Simulation summary

With r2SCAN+rVV10, we obtain for orthorhombic Ca(ClO2)2 (No. 68) (calculated at 300 K) a lattice thermal conductivity within one 100 nm grain (a) of 4.9 W/(m K), a lattice thermal conductivity within one 100 nm grain (b) of 0.94 W/(m K) and a lattice thermal conductivity within one 100 nm grain (c) of 4.1 W/(m K).
Calculations on monoclinic CsAsOF4 (No. 14) (calculated at 300 K) with DFT-r2SCAN yield a lattice thermal conductivity within one 100 nm grain (a) of 0.45 W/(m K), a lattice thermal conductivity within one 100 nm grain (b) of 0.54 W/(m K) and a lattice thermal conductivity within one 100 nm grain (c) of 0.51 W/(m K).
Calculations on orthorhombic MnCo3B2 (No. 42) with PBEsol+DMFT yield a largest lasting moment of a d shell in the paramagnet of 2.277 μB and a largest instantaneous moment of a d shell of 2.815 μB.
With DFT-r2SCAN, we obtain for LiSrP (P63/mmc) a bulk over shear modulus of 1.20, a longitudinal sound speed of 5.68 km/s, a transverse sound speed of 3.57 km/s, a mean sound speed of 3.93 km/s, a Debye temperature of 416 K and a minimum lattice thermal conductivity of 0.90 W/(m K).
Calculations on holes in B20 RhGe (P213) with HSE06 + spin-orbit coupling yield a Seebeck coefficient at 300 K (doping 1e+18 per cm³) of 16 μV/K, a Seebeck coefficient at 300 K (doping 1e+19 per cm³) of 17 μV/K, a Seebeck coefficient at 300 K (doping 1e+20 per cm³) of 19 μV/K and a Seebeck coefficient at 300 K (doping 1e+21 per cm³) of 38 μV/K.
With DFT-r2SCAN, we obtain for CaMgSn (P21/m) a volume of 26.9 Å³ per atom. Experimentally, CaMgSn (Pnma) has a volume of 26.68 Å³/atom (diffraction).
Calculations on tetragonal BaMgIn3 (No. 119) with MACE-MPA-0 (machine-learned potential) (remark: without LO-TO splitting) yield a highest zone-center phonon of 169 cm⁻¹.
With r2SCAN with HSE06 band edges, we obtain for F on O's site in ZnSb2O4 (P42/mbc) (site 8h at 0.14 0.4 0, in the growth that favours it most) a formation energy with Fermi level at valence band top (charge +1) of -1.98 eV, a formation energy with Fermi level at valence band top (charge 0) of 1.16 eV and a formation energy with Fermi level at valence band top (charge -1) of 4.49 eV.
With DFT-r2SCAN, we obtain for YPd4Zn8 (I4/mmm) a states at the Fermi level of 0.44 per eV per atom.
With DFT-r2SCAN, we obtain for Al4CON2 (I-42m) (at 600 K) a frequency below which heat is carried in 100 nm grains (50%) of 231 cm-1 and a frequency below which heat is carried in 100 nm grains (90%) of 369 cm-1.
With r2SCAN+rVV10 with HSE06 band edges, we obtain for substitutional O on the As site (O_As) in monoclinic K3BAs2 (No. 15) (under the most favorable growth conditions for the defect) a formation energy with Fermi level at valence band top (charge +1) of -0.25 eV, a formation energy with Fermi level at valence band top (charge 0) of 1.46 eV and a formation energy with Fermi level at valence band top (charge -1) of 3.39 eV.
With r2SCAN+rVV10, we obtain for trigonal Sn3Te2Se (No. 164) a plasmonic quality −ε1/ε2 at 633 nm of 0.18, a sunlight absorbed by an opaque piece of 33 %, a daylight through a 10 nm film of 9 %, a width of hyperbolic range of 0.00 eV and a mean interband ε2 from 800 to 2500 nm of 37.
With HISS+SOC, we obtain for the (100) surface plane of tetragonal Cs2TiClBr5 (No. 107) (film 7.5 angstroms in thickness) a surface ionization energy of 7.53 eV.
With DFT-r2SCAN, we obtain for monoclinic KYb(BH4)4 (No. 15) an energy above hull of 31 meV/atom, a cohesive energy of 3.26 eV/atom, a density of 1.82 g/cm³ and a formation energy with spin-orbit coupling of -0.315 eV/atom.
With DFT-r2SCAN, we obtain for Ni3Si4 (C2/m) (-1.2% biaxial strain in the (010) plane) an energy relative to the unstrained cell of 3.685 meV/atom and a mean in-plane stress, positive in tension of -3.974 GPa.
With DFT-HSE06, we obtain for the (010) surface plane of monoclinic NaInW2O8 (No. 13) (4 O termination above NaIn, from the bulk band edges) a surface electron affinity of 3.29 eV.